## tetragonal O4SiZr (space group #115)
GW (G0W0@PBEsol) results
calculated band gap: 3.6 eV
experimental value: O4SiZr (amorphous): band gap = 6.0 eV

## rhombohedral Ba2IN (space group #160)
DD-r2SCANH with spin-orbit coupling results
calculated band gap: 2.6 eV

## TiNbMoAl (space group F-43m)
LDA results
calculated band gap: 0.0 eV

## trigonal K2PdSr2 (space group #164)
r2SCAN+rVV10 results
calculated band gap: 0.0 eV

## orthorhombic B4W (space group #71)
WC results
calculated band gap: 0.0 eV

## TiPt2PdSi4 (space group Pm), -3% biaxial strain in the (001) plane
LDA results
calculated band gap: 0.0 eV

## trigonal MgO2Zn (space group #156), P3m1 configuration, 17% heteroatomic pairs
HSE06@PBE results
calculated band gap: 3.1 eV
experimental value: MgO2Zn (alloy, P63mc): band gap = 4.5 eV (film)

## tetragonal Br6CdCs2Ge (space group #99)
HSE results
calculated band gap: 1.6 eV